* Cr$_{2}$SiO$_{4}$ (Fddd, #70): DFT (PBE) largest atomic moment 2.63 μB, magnetisation 0.00 T, lead of parallel spins over the best other order -308 meV per magnetic atom
* MnAg$_{7}$O$_{2}$ (R$\bar{3}$m, #166): DFT (r2SCAN) largest atomic moment 2.91 μB, magnetisation 0.00 T, size of the spin polarisation at Fermi level 0.0 %, lead of parallel spins over the best other order -43 meV per magnetic atom
* NdCd (Pm$\bar{3}$m, #221): DFT (r2SCAN) (remark: 4f moments left out) largest atomic moment 0.23 μB, magnetisation 0.11 T, size of the spin polarisation at Fermi level 36 %, lead of parallel spins over the best other order 20 meV per magnetic atom
* HfTaVO6 (P42nm): DFT (PBE) largest atomic moment 1.48 μB, magnetisation 0.22 T, size of the spin polarisation at Fermi level 100 %, lead of parallel spins over the best other order 5 meV per magnetic atom
* PbCrO(BO3) (Pnma): DFT (r2SCAN) largest atomic moment 2.37 μB, magnetisation 0.00 T, lead of parallel spins over the best other order -4 meV per magnetic atom
* Na$_{2}$ThS$_{3}$ (P6$_{3}$/mmc, #194): r2SCAN+rVV10 largest atomic moment 0.44 μB, magnetisation 0.09 T, size of the spin polarisation at Fermi level 38 %, lead of parallel spins over the best other order 40.7 meV per magnetic atom
* Na3GdH6 (P21/c): r2SCAN+rVV10 (remark: the magnetic order is undecided) largest atomic moment 6.83 μB, magnetisation 0.55 T, lead of parallel spins over the best other order 0.0 meV per magnetic atom
* Ca$_{2}$Ir$_{2}$Hg (Immm, #71): DFT (r2SCAN) (remark: the magnetic order is undecided) largest atomic moment 0.20 μB, magnetisation 0.04 T, size of the spin polarisation at Fermi level 4 %, lead of parallel spins over the best other order 0.0 meV per magnetic atom
* K2NiF4-type Sr$_{2}$MoO$_{4}$: r2SCAN+rVV10 largest atomic moment 0.84 μB, magnetisation 0.00 T, size of the spin polarisation at Fermi level 0.0 %, lead of parallel spins over the best other order -73 meV per magnetic atom
* Cu$_{6}$IrO$_{8}$Cl (Fm$\bar{3}$m, #225): DFT (r2SCAN) largest atomic moment 0.57 μB, magnetisation 0.00 T, lead of parallel spins over the best other order -80 meV per magnetic atom
* Pa$_{2}$HO$_{3}$ (P$\bar{4}$m2, #115): DFT (r2SCAN) largest atomic moment 0.86 μB, magnetisation 0.43 T, size of the spin polarisation at Fermi level 65 %, lead of parallel spins over the best other order 27.6 meV per magnetic atom
* Fe$_{2}$TeCl$_{2}$ (I$\bar{4}$m2, #119): r2SCAN+U+rVV10 largest atomic moment 3.48 μB, magnetisation 0.00 T, lead of parallel spins over the best other order -43.6 meV per magnetic atom
* CeFeSiH (P4/nmm): DFT (r2SCAN) largest atomic moment 2.41 μB, magnetisation 0.00 T, size of the spin polarisation at Fermi level 0.0 %, lead of parallel spins over the best other order -48 meV per magnetic atom
* V$_{2}$B$_{2}$O$_{5}$ (P2$_{1}$, #4): r2SCAN+U largest atomic moment 2.26 μB, magnetisation 0.00 T, lead of parallel spins over the best other order -63 meV per magnetic atom
* NiMn(OH)$_{6}$ (P1, #1): r2SCAN+U+rVV10 largest atomic moment 2.64 μB, magnetisation 0.00 T, lead of parallel spins over the best other order -8 meV per magnetic atom
* NaCuFe$_{2}$S$_{4}$ (I$\bar{4}$, #82): DFT (r2SCAN) largest atomic moment 3.40 μB, magnetisation 0.00 T, lead of parallel spins over the best other order -459 meV per magnetic atom
* Pd$_{2}$ClF$_{3}$ (Pmn2$_{1}$, #31): r2SCANh largest atomic moment 1.42 μB, magnetisation 0.00 T
* Eu$_{2}$NBr (P$\bar{3}$m1, #164): DFT (r2SCAN) (remark: the magnetic order is undecided) largest atomic moment 6.66 μB, magnetisation 1.83 T, size of the spin polarisation at Fermi level 100 %, lead of parallel spins over the best other order 3 meV per magnetic atom
* RbIrF$_{7}$ (R3, #146): DFT (r2SCAN) largest atomic moment 1.10 μB, magnetisation 0.23 T, lead of parallel spins over the best other order 1 meV per magnetic atom
* Ti$_{2}$Fe$_{2}$GeAs (Pmc2$_{1}$, #26): DFT (r2SCAN) largest atomic moment 2.48 μB, magnetisation 0.00 T, size of the spin polarisation at Fermi level 0.0 %, lead of parallel spins over the best other order -15 meV per magnetic atom
* Mn$_{3}$Cl$_{8}$ (C2/m, #12): r2SCAN+U+rVV10 largest atomic moment 4.36 μB, magnetisation 0.00 T, lead of parallel spins over the best other order -5 meV per magnetic atom
* double perovskite Bi$_{2}$NiMnO$_{6}$ (P2$_{1}$/c, #14): r2SCAN+U largest atomic moment 2.73 μB, magnetisation 0.50 T, lead of parallel spins over the best other order 7 meV per magnetic atom; vs experiment: Bi2NiMnO6 (monoclinic rock-salt ordered double perovskite, C2): saturation moment per atom 0.41 μB (ceramic, 5 K, SQUID magnetometry)
* Li$_{3}$V$_{5}$O$_{8}$ (P2, #3): r2SCAN+U largest atomic moment 2.11 μB, magnetisation 0.00 T, lead of parallel spins over the best other order -157 meV per magnetic atom
* KMnSe$_{2}$ (I$\bar{4}$m2, #119): DFT (r2SCAN) largest atomic moment 3.93 μB, magnetisation 0.44 T, size of the spin polarisation at Fermi level 100 %, lead of parallel spins over the best other order 34 meV per magnetic atom
* Na2FeO3 (P-3m1): r2SCAN+U largest atomic moment 4.00 μB, magnetisation 1.01 T, size of the spin polarisation at Fermi level 29 %, lead of parallel spins over the best other order 115.3 meV per magnetic atom
* MnSnF$_{4}$ (I4$_{1}$md, #109): PBE+U largest atomic moment 4.29 μB, magnetisation 0.00 T, lead of parallel spins over the best other order -7 meV per magnetic atom
* GdS$_{2}$ (P2$_{1}$/c, #14): DFT (PBE) largest atomic moment 6.89 μB, magnetisation 0.00 T, lead of parallel spins over the best other order -4 meV per magnetic atom
* Cr1 O6 Ru1 Sr2 (R-3): DFT (r2SCAN) largest atomic moment 2.15 μB, magnetisation 0.00 T, lead of parallel spins over the best other order -286.7 meV per magnetic atom
* MnRhZn$_{2}$ (Fm$\bar{3}$m, #225): DFT (r2SCAN) largest atomic moment 3.83 μB, magnetisation 0.00 T, size of the spin polarisation at Fermi level 0.0 %, lead of parallel spins over the best other order -53 meV per magnetic atom
* Gd$_{2}$MoO$_{5}$ (C2/m, #12): DFT (PBE) largest atomic moment 6.80 μB, magnetisation 0.00 T, size of the spin polarisation at Fermi level 0.0 %
* CaLuCuFeO5 (Pmmm): r2SCAN+U largest atomic moment 3.59 μB, magnetisation 0.00 T, lead of parallel spins over the best other order -74 meV per magnetic atom
* Ag3V2F14 (R-3): r2SCAN+U (remark: the magnetic order is undecided) largest atomic moment 0.22 μB, magnetisation 0.04 T, size of the spin polarisation at Fermi level 100 %, lead of parallel spins over the best other order 1 meV per magnetic atom